First-principles data

Within DFT-PBEsol, NaNCO (space group R3m) (-2% biaxial strain in the (11-20) plane) is found to have a cell volume per atom of 14.0 Å3/atom. In the lab, unstrained NaNCO (R3m) shows a volume of 13.93 Å³/atom (diffraction).
ZnGeI2F2 (space group C2) was studied in r²SCAN+rVV10, where its cell volume per atom equals 28.1 Å3/atom.
rock-salt SrS (space group Fm3̄m) (+2.4% biaxial strain in the (001) plane) was studied in PET-MAD-S 1.6 (machine-learned potential), where its cell volume per atom equals 28.8 Å3/atom. Experimentally, unstrained SrS (Fm-3m) has a volume of 27.26 Å³/atom (diffraction).
Within DFT-r2SCAN, BiCsF₆ (space group Fm3̄m) is found to have a cell volume per atom of 31.1 Å3/atom. Experimentally, BiCsF6 (R-3) has a volume of 18.78 Å³/atom (diffraction).